Calculated properties

Np2Fr2O7 (space group C2/m, #12) by r2SCAN+U => electric field gradient (EFG) Vzz at francium nuclei 5.43 ×10²¹ V/m², francium electric field gradient (EFG) asymmetry parameter 0.56
Al8Mg3Ca (space group P3m1, #156) by r2SCAN => CIELAB lightness L* 91, redness (a*) 1, b* coordinate in CIELAB colour space 0.00, metric chroma C*ab 1
Pt2NiCo (space group Cmmm, #65) by r2SCAN => unsigned quadrupole coupling constant (QCC) of Ni 6.93 MHz, highest Ni NQR frequency 3.65 MHz
Sn5C (space group Fmmm, #69) by r2SCAN => E_f 0.7 eV per atom
HfNbZn6 (space group P4/mmm) by SevenNet-l3i5 (machine-learned potential) => Hill shear modulus 40.39 GPa, Young's modulus (Voigt–Reuss–Hill average) 108.8 GPa, elastic modulus C11 151.2 GPa, elastic modulus C12 102.1 GPa, elastic modulus C13 102.8 GPa, elastic modulus C33 153.0 GPa
Mn2Ti3V(PO4)6 (space group P1) by r2SCAN+U => electric field gradient (EFG) Vzz at vanadium nuclei 7.05 ×10²¹ V/m², vanadium electric field gradient (EFG) asymmetry parameter 0.95, unsigned quadrupole coupling constant (QCC) of V 8.86 MHz, highest V NQR frequency 1.72 MHz
TiZrPb2O6 (110) surface (space group I4mm, #107), ZrTiO4-terminated, with Pb2O2 beneath and, on the other side, Pb2O2-terminated, with ZrTiO4 beneath by r2SCAN => average surface formation energy 0.89 J/m², mean tensile surface stress τ (in-plane average) 1.7 N/m
Ag9Zr (space group C2/m, #12) by r2SCAN => plasma energy 4.19 eV, vF,rms 5.52 ×10⁵ m/s, product of electrical resistivity ρ and carrier mean free path λ 17.1 ×10⁻¹⁶ Ω m², minimum plasma frequency 3.70 eV, ωp,max 4.42 eV, ρλ along the most favorable axis 15.0 ×10⁻¹⁶ Ω m²
InY2As (space group Cmcm, #63) by r2SCAN+rVV10 => interband ε2 at 0.5 eV 17, interband ε2 at 0.75 eV 6.9, interband ε2 at 1 eV 7.4, interband ε2 at 1.25 eV 9.0, interband ε2 at 1.5 eV 9.9, interband ε2 at 2 eV 13
cubic GaAs(110)/perovskite CaSnO3(001) interface by r2SCAN+rVV10 => work of separation (WoS) 1.32 J/m², shortest distance across the interface 1.96 angstrom, interface dipole potential step ΔV 1.16 eV
C20H26Cl4F2N8P4 (space group P-1) by r2SCAN+rVV10 => mean Bader charge on carbon atoms 0.18 e, mean Bader charge on hydrogen atoms 0.05 e, mean Bader charge on phosphorus atoms 3.50 e, mean Bader charge on nitrogen atoms -1.87 e, mean Bader charge on chlorine atoms -0.63 e, mean Bader charge on fluorine atoms -0.70 e
Ir2Ga (space group Cmc21) by r2SCAN => E_f -0.2 eV per atom
Bi2WO6 (space group Aea2), +1% biaxial strain in the (100) plane by r2SCAN => V/N 14 Å3/atom [experiment: unstrained Bi2WO6 (Pca21): volume = 13.53 Å³/atom (296 K, diffraction)]
Ag(001)–TaN-terminated Ta2N(11−21) interface by r2SCAN+rVV10 => interfacial cleavage energy 2.71 J/m², interfacial work of adhesion (bounded above by 2γ of the metal) 2.59 J/m², Young contact angle θY 0 °, film–substrate separation 2.15 angstrom
rhombohedral Sn2K2O3 (space group R-3m, #166) by r2SCAN shifted to the HSE06 gap => computed absorption onset relative to the band gap 0.02 eV, threshold energy for direct absorption of 10 per micrometer 2.87 eV, direct optical absorption coefficient α at λ = 589 nm 4.9 per μm, limiting efficiency of a 0.5-micrometre-thick solar cell based on the direct absorption spectrum 27.4 %
CdNa6Cl8 (space group Fm-3m, #225) by r2SCAN => constant-volume specific heat capacity at 298 K 0.670 kJ/(kg K)
Sn5Pd3Sr2 (space group Ibam, #72) by r2SCAN => mean Bader charge on strontium atoms 1.39 e, mean Bader charge on palladium atoms -0.89 e, mean Bader charge on tin atoms -0.03 e
tetragonal VNi3(001)/cubic ZrOS(100) interface by r2SCAN+rVV10 (remark: this method failed a lab check: work of separation) => work of separation (WoS) 2.88 J/m²
Ga3AlAsBi3 (space group Pmm2, #25) by TPSS => E_f 0.0 eV per atom
AgSiBO4 (space group I-4) by r2SCAN shifted to the HSE06 gap => threshold energy for direct absorption of 1 per micrometer 5.34 eV, computed absorption onset relative to the band gap 0.89 eV, threshold energy for direct absorption of 10 per micrometer 7.77 eV, direct optical absorption coefficient α at λ = 589 nm 0.00 per μm, limiting efficiency of a 0.5-micrometre-thick solar cell based on the direct absorption spectrum 0.0 %
Sn5Sr (010) surface (space group Immm, #71), t_film = 13.9 Å by r2SCAN (remark: doubtful) => average DOS within approximately ±0.2 eV of the Fermi level 0.565 states/eV per atom
Pt12CoMg3 (space group P4/mmm, #123) by r2SCAN => magnitude of the Co spin magnetic moment with spin-orbit coupling 2.34 Bohr magnetons
Bi2Ba2O5 (space group P21/c, #14), Ag atom occupying a Bi lattice site by the study of a defect (r2SCAN, against HSE06's band edges) => mid-gap defect formation energy in the most favourable chemical-potential limit 1.51 eV
Ta3TiB4 (space group Pmm2, #25) by r2SCAN => bulk modulus B 280 GPa
CoTbSi (space group Pnma, #62) by r2SCAN => electric field gradient (EFG) Vzz at cobalt nuclei 4.66 ×10²¹ V/m², cobalt electric field gradient (EFG) asymmetry parameter 0.99, unsigned quadrupole coupling constant (QCC) of Co 47.3 MHz, highest Co NQR frequency 9.06 MHz, electric field gradient (EFG) Vzz at silicon nuclei 1.66 ×10²¹ V/m², silicon electric field gradient (EFG) asymmetry parameter 0.08
ZnLiCl3 (space group Cmc21, #36), isolated sheet, 3 monolayers by rVV10 => surface ionization potential (IP) 7.8 eV
SrRa2Br6 (space group P-62m, #189) by r2SCAN (remark: without LO-TO splitting) => highest optical phonon frequency at Γ 141 cm^-1
Ag2CuVTe4 (space group P-42m) by r2SCAN+rVV10 (remark: without LO-TO splitting) => highest optical phonon frequency at Γ 276 cm^-1
V2Nb4C3 (space group P31m, #157) by PBEsol => bulk modulus B 227 GPa
Co2TaMg (space group Fm-3m, #225) by r2SCAN => N(EF) 0.28 per eV per atom
WScBa2O6 (space group R-3m, #166) by r2SCAN+U and HSE06 => highest polar LO phonon frequency 666 cm^-1
TbPO4 (space group I41/amd, #141), C atom occupying an O lattice site, at the allowed chemical potentials that minimize its formation energy by r2SCAN with HSE06 band edges (remark: further charges may be stable) => formation energy (charge +2, Fermi level at VBM) 0.39 eV, formation energy (charge +1, Fermi level at VBM) 1.99 eV, formation energy (charge 0, Fermi level at VBM) 4.33 eV, formation energy (charge -1, Fermi level at VBM) 8.51 eV, formation energy (charge -2, Fermi level at VBM) 13.71 eV